In the lab, Ir (Fm-3m) shows a linear thermal expansion coefficient of 6.4 10⁻⁶/K (298 K), a linear thermal expansion coefficient of 6.4 10⁻⁶/K (298 K, CRC Handbook value), a linear thermal expansion coefficient of 6.5 10⁻⁶/K (273 to 373 K), a Grüneisen parameter of 1.97 and a heat capacity of 26 J/(mol K) (291 to 373 K). GGA-PBEsol predicts that Ir (R-3m, no. 166) has a softest optical mode frequency at q = 0 (negative if unstable) of 102.5 cm^-1, an average linear CTE at 300 K of 6.239 ×10⁻⁶ K⁻¹, an in-plane (⊥ c) coefficient of linear thermal expansion at 300 K of 6.074 ×10⁻⁶ K⁻¹, a CTE ∥ c at 300 K of 6.567 ×10⁻⁶ K⁻¹, a Grüneisen coefficient at a temperature of 300 K of 2.507 and an isobaric heat capacity at 300 K of 25.03 J/(mol K). GGA-PBEsol gives In2SnS (I-42d) a softest optical mode frequency at q = 0 (negative if unstable) of 36.41 cm^-1, an average linear CTE at 300 K of 5.743 ×10⁻⁶ K⁻¹, a Grüneisen coefficient at a temperature of 300 K of 0.562, an isobaric heat capacity at 300 K of 95.88 J/(mol K) and an entropy S at T = 298.15 K of 169.56 J/(mol K). PET-OMAD-S (machine-learned potential) predicts that IrAsTe (Pmn21, no. 31) has a softest optical mode frequency at q = 0 (negative if unstable) of 92.40 cm^-1, an average linear CTE at 300 K of 6.445 ×10⁻⁶ K⁻¹, a Grüneisen coefficient at a temperature of 300 K of 1.381, an isobaric heat capacity at 300 K of 71.04 J/(mol K) and an entropy S at T = 298.15 K of 97.74 J/(mol K). GGA-PBEsol gives Ag3Ga (Pm-3m, no. 221) a softest optical mode frequency at q = 0 (negative if unstable) of 92.18 cm^-1, an average linear CTE at 300 K of 20.87 ×10⁻⁶ K⁻¹, a Grüneisen coefficient at a temperature of 300 K of 2.782, an isobaric heat capacity at 300 K of 103.48 J/(mol K) and an entropy S at T = 298.15 K of 176.84 J/(mol K). PET-OMAD-S (machine-learned potential) predicts that Nb2Ru (I4/mmm, no. 139) has a softest optical mode frequency at q = 0 (negative if unstable) of 146.9 cm^-1, an average linear CTE at 300 K of 7.346 ×10⁻⁶ K⁻¹, a Grüneisen coefficient at a temperature of 300 K of 1.871, an isobaric heat capacity at 300 K of 71.91 J/(mol K) and an entropy S at T = 298.15 K of 100.68 J/(mol K). GGA-PBEsol predicts that GaAl2P2N (Imm2) has a softest optical mode frequency at q = 0 (negative if unstable) of 105.1 cm^-1, an average linear CTE at 300 K of 3.887 ×10⁻⁶ K⁻¹, a Grüneisen coefficient at a temperature of 300 K of 0.622, an isobaric heat capacity at 300 K of 121.02 J/(mol K) and an entropy S at T = 298.15 K of 125.34 J/(mol K). GGA-PBEsol predicts that Y2AgSi (Fm-3m, no. 225) has a softest optical mode frequency at q = 0 (negative if unstable) of 94.74 cm^-1, an average linear CTE at 300 K of 11.06 ×10⁻⁶ K⁻¹, a Grüneisen coefficient at a temperature of 300 K of 1.462, an isobaric heat capacity at 300 K of 99.32 J/(mol K) and an entropy S at T = 298.15 K of 164.24 J/(mol K). GGA-PBEsol predicts that NiAs-type IrSn (P63/mmc) has a softest optical mode frequency at q = 0 (negative if unstable) of 105.1 cm^-1, an average linear CTE at 300 K of 7.195 ×10⁻⁶ K⁻¹, an in-plane (⊥ c) coefficient of linear thermal expansion at 300 K of 7.119 ×10⁻⁶ K⁻¹, a CTE ∥ c at 300 K of 7.348 ×10⁻⁶ K⁻¹, a Grüneisen coefficient at a temperature of 300 K of 1.766 and an isobaric heat capacity at 300 K of 49.24 J/(mol K). In the lab, BeS (F-43m) shows a heat capacity of 34 J/(mol K) (298 K). In the lab, BeS (cubic, F-43m) shows a standard entropy of 35 J/(mol K) (298 K). DFT-LDA predicts that BeS (P42/mnm, no. 136) has a softest optical mode frequency at q = 0 (negative if unstable) of 63.50 cm^-1, an average linear CTE at 300 K of 4.926 ×10⁻⁶ K⁻¹, a Grüneisen coefficient at a temperature of 300 K of 0.664, an isobaric heat capacity at 300 K of 36.20 J/(mol K) and an entropy S at T = 298.15 K of 31.28 J/(mol K). GGA-PBEsol gives SnSSe (I212121, no. 24) a softest optical mode frequency at q = 0 (negative if unstable) of 28.98 cm^-1, an average linear CTE at 300 K of 13.44 ×10⁻⁶ K⁻¹, a Grüneisen coefficient at a temperature of 300 K of 0.304, an isobaric heat capacity at 300 K of 70.17 J/(mol K) and an entropy S at T = 298.15 K of 119.82 J/(mol K). GGA-PBEsol predicts that LaMo2Si2C (P4/mmm) has a softest optical mode frequency at q = 0 (negative if unstable) of 127.9 cm^-1, an average linear CTE at 300 K of 7.024 ×10⁻⁶ K⁻¹, a Grüneisen coefficient at a temperature of 300 K of 1.678, an isobaric heat capacity at 300 K of 131.04 J/(mol K) and an entropy S at T = 298.15 K of 145.86 J/(mol K). PET-OMAD-S (machine-learned potential) gives ScHf2B6 (P6/mmm) a softest optical mode frequency at q = 0 (negative if unstable) of 164.4 cm^-1, an average linear CTE at 300 K of 4.691 ×10⁻⁶ K⁻¹, a Grüneisen coefficient at a temperature of 300 K of 1.051, an isobaric heat capacity at 300 K of 149.49 J/(mol K) and an entropy S at T = 298.15 K of 124.02 J/(mol K). GGA-PBEsol gives La2AsS (P4/mmm) a softest optical mode frequency at q = 0 (negative if unstable) of 84.11 cm^-1, an average linear CTE at 300 K of 9.822 ×10⁻⁶ K⁻¹, an in-plane (⊥ c) coefficient of linear thermal expansion at 300 K of 9.921 ×10⁻⁶ K⁻¹, a CTE ∥ c at 300 K of 9.624 ×10⁻⁶ K⁻¹, a Grüneisen coefficient at a temperature of 300 K of 1.567 and an isobaric heat capacity at 300 K of 97.64 J/(mol K). In the lab, CoSi (P213) shows a linear thermal expansion coefficient of 11.1 10⁻⁶/K (293 to 1073 K), a linear thermal expansion coefficient of 9.8 10⁻⁶/K (300 K, dilatometry) and a heat capacity of 10.6 cal/(mol K) (293 K). GGA-PBEsol predicts that CoSi (C2/m) (remark: doubtful: it relaxed to a cell whose proportions differ from the given one's by over 8%) has a softest optical mode frequency at q = 0 (negative if unstable) of 228.0 cm^-1, an average linear CTE at 300 K of 9.962 ×10⁻⁶ K⁻¹, an in-plane (⊥ c) coefficient of linear thermal expansion at 300 K of 7.895 ×10⁻⁶ K⁻¹, a CTE ∥ c at 300 K of 14.10 ×10⁻⁶ K⁻¹, a Grüneisen coefficient at a temperature of 300 K of 1.904 and an isobaric heat capacity at 300 K of 45.10 J/(mol K). Experiment gives ScAlO3 (Pnma) a linear thermal expansion coefficient of 9 10⁻⁶/K (283 to 1373 K, high-temperature X-ray powder diffraction). GGA-PBEsol predicts that ScAlO3 (P21/m, no. 11) has a softest optical mode frequency at q = 0 (negative if unstable) of 120.8 cm^-1, a direction-averaged optical dielectric constant of 3.569, an average linear CTE at 300 K of 4.782 ×10⁻⁶ K⁻¹, a Grüneisen coefficient at a temperature of 300 K of 0.901, an isobaric heat capacity at 300 K of 88.05 J/(mol K) and an entropy S at T = 298.15 K of 71.75 J/(mol K). PET-OMAD-S (machine-learned potential) gives Ti6InBi (Pm-3, no. 200) a softest optical mode frequency at q = 0 (negative if unstable) of 75.86 cm^-1, an average linear CTE at 300 K of 11.74 ×10⁻⁶ K⁻¹, a Grüneisen coefficient at a temperature of 300 K of 1.692, an isobaric heat capacity at 300 K of 192.64 J/(mol K) and an entropy S at T = 298.15 K of 270.16 J/(mol K).